{"compound": "hexagonal Ca-Rh-Sn compound CaRh3Sn2", "space_group": "P6mm", "method": "DFT (r2SCAN)", "mean atomic volume [Å^3/atom]": 19.9}
{"compound": "Tm10AsS11", "space_group": "C2/m", "method": "DFT (r2SCAN)", "mean atomic volume [Å^3/atom]": 22.1}
{"compound": "tetragonal calcium telluride (CaTe2)", "space_group": "I4/mcm", "method": "r2SCAN+rVV10", "mean atomic volume [Å^3/atom]": 30.9}
{"compound": "rhombohedral Si5Se6", "space_group": "R-3m", "system": "NSP calculation", "method": "r2SCAN+D4", "mean atomic volume [Å^3/atom]": 24.9}
{"compound": "AlB2-type ScB2", "method": "DFT-PBE", "mean atomic volume [Å^3/atom]": 10.0, "experimental value": "volume 10.08 Å³/atom (diffraction)"}
{"compound": "CdPbSeTe", "space_group": "P4/nmm", "system": "at 1 GPa", "method": "MS-B86bl", "mean atomic volume [Å^3/atom]": 28.9}
{"compound": "monoclinic potassium silver yttrium bromide (KAgY2Br8)", "space_group": "P2/m", "method": "r2SCAN+rVV10", "mean atomic volume [Å^3/atom]": 32.7}
{"compound": "C5H10N10O2", "space_group": "P-1", "system": "at 0.5 GPa", "method": "r2SCAN+D3(BJ)-ATM", "mean atomic volume [Å^3/atom]": 9.8, "experimental value": "C5H10N10O2 (P-1) at ambient pressure: volume 10.41 Å³/atom (100 K, diffraction)"}